With HSE06, we obtain for Cs$_2$OsF$_6$ (P-3m1) a calculated direct gap E$_g$^dir of 2.33 eV.
Calculations on Cu$_2$Ga$_2$Te$_3$Se (C2) with HSE06 yield a calculated direct gap E$_g$^dir of 1.34 eV.
With HSE06, we obtain for BaSnF6 (#148) a calculated direct gap E$_g$^dir of 7.92 eV and a calculated band gap including spin-orbit coupling of 7.87 eV.
Calculations on C10H12CuN4O4 (P21/c) with HSE06 yield a calculated direct gap E$_g$^dir of 4.21 eV.
With HSE06, we obtain for C$_{12}$H$_{30}$N$_2$O$_{14}$ (P-1) a calculated direct gap E$_g$^dir of 5.07 eV and a calculated band gap including spin-orbit coupling of 5.07 eV.
With HSE06, we obtain for CsTl$_2$TaO$_4$ (Imm2) a calculated direct gap E$_g$^dir of 3.98 eV, a calculated band gap including spin-orbit coupling of 3.90 eV and a calculated lowest direct bandgap including spin-orbit interaction of 3.90 eV.
With HSE06, we obtain for C5H4ClNO2 (P21/c) a calculated direct gap E$_g$^dir of 3.78 eV and a calculated band gap including spin-orbit coupling of 3.71 eV.
With HSE06, we obtain for GaSCl (R3m) a calculated direct gap E$_g$^dir of 3.92 eV.
Calculations on GaCrS$_3$ (Pnma) with HSE06 yield a calculated direct gap E$_g$^dir of 2.92 eV.
Calculations on Sr$_2$CuCrO$_3$S (P4/nmm) with HSE06 yield a calculated direct gap E$_g$^dir of 2.91 eV.
Calculations on K$_2$ZnSn$_2$Se$_6$ (P4/ncc) with HSE06 yield a calculated direct gap E$_g$^dir of 2.65 eV.
With HSE06, we obtain for Cs$_2$RbCdH$_5$ (I4/mcm) a calculated direct gap E$_g$^dir of 3.49 eV and a calculated band gap including spin-orbit coupling of 3.49 eV.
Calculations on Ca$_3$GeO$_5$ (P4/ncc) with HSE06 yield a calculated direct gap E$_g$^dir of 4.91 eV.
Calculations on RbMgAlCl$_6$ (P-31c) with HSE06 yield a calculated direct gap E$_g$^dir of 6.59 eV and a calculated band gap including spin-orbit coupling of 6.52 eV.
Calculations on Sn(NH$_3$)Br$_2$ (Cm) with HSE06 yield a calculated direct gap E$_g$^dir of 3.32 eV.
Calculations on Sr$_2$BiV$_3$O$_{11}$ (P-1) with HSE06 yield a calculated direct gap E$_g$^dir of 4.08 eV, a calculated band gap including spin-orbit coupling of 3.91 eV and a calculated lowest direct bandgap including spin-orbit interaction of 3.91 eV.
With HSE06, we obtain for Co$_2$Sn$_3$S$_3$ (R-3) a calculated direct gap E$_g$^dir of 1.23 eV, a calculated band gap including spin-orbit coupling of 0.99 eV and a calculated lowest direct bandgap including spin-orbit interaction of 1.23 eV.
Calculations on KSnSe$_3$ (P-1) with HSE06 yield a calculated direct gap E$_g$^dir of 1.92 eV, a calculated band gap including spin-orbit coupling of 1.55 eV and a calculated lowest direct bandgap including spin-orbit interaction of 1.89 eV.
Calculations on Zr2Ir2BiAs (Pm) with r²SCAN yield a calculated direct gap E$_g$^dir of 0.48 eV and a calculated band gap including spin-orbit coupling of 0.31 eV.
Calculations on Y2MnO2Se2 (C2/m) with HSE06 yield a calculated direct gap E$_g$^dir of 2.88 eV.
Calculations on Ca$_3$SiO (Imma) with HSE06 yield a calculated direct gap E$_g$^dir of 0.59 eV, a calculated band gap including spin-orbit coupling of 0.58 eV and a calculated lowest direct bandgap including spin-orbit interaction of 0.58 eV. When it is measured, the band gap is 0.87 eV (powder, diffuse reflectance).
Calculations on wurtzite CuH with HSE06 yield a calculated direct gap E$_g$^dir of 2.43 eV and a calculated band gap including spin-orbit coupling of 1.46 eV.
With r2SCAN+rVV10, we obtain for Cs$_2$PdBr$_3$F (Amm2) a calculated direct gap E$_g$^dir of 1.60 eV.
Calculations on Ba2MnNpS6 (C2/m) with HSE06 yield a calculated direct gap E$_g$^dir of 0.46 eV.
With HSE06, we obtain for IrFr2Cl6 (#225) a calculated direct gap E$_g$^dir of 1.26 eV.
With HSE06, we obtain for ZrHI3 (Ima2) a calculated direct gap E$_g$^dir of 2.75 eV, a calculated band gap including spin-orbit coupling of 2.59 eV and a calculated lowest direct bandgap including spin-orbit interaction of 2.64 eV.
With HSE06, we obtain for In2AlCrTe6 (C2/c) a calculated direct gap E$_g$^dir of 0.76 eV and a calculated band gap including spin-orbit coupling of 0.60 eV.
Calculations on NaCuS$_2$ (Pnnm) with HSE06 yield a calculated direct gap E$_g$^dir of 1.89 eV.
Calculations on Ba$_3$PtAs$_4$ (Immm) with HSE06 yield a calculated direct gap E$_g$^dir of 0.20 eV, a calculated band gap including spin-orbit coupling of 0.07 eV and a calculated lowest direct bandgap including spin-orbit interaction of 0.19 eV.
With HSE06, we obtain for Ag2BeSiS4 (I-4) a calculated direct gap E$_g$^dir of 3.53 eV, a theoretical density of 4.12 g cm⁻³ and an E$_{hull}$ (compound itself excluded from the hull) of 0 meV atom⁻¹.
With HSE06, we obtain for AgBeAsO$_4$ (I-4) a calculated direct gap E$_g$^dir of 4.18 eV and a calculated band gap including spin-orbit coupling of 3.49 eV.
Calculations on zircon-type ScPO$_4$ (I4$_1$/amd) with HSE06 yield a calculated direct gap E$_g$^dir of 6.99 eV.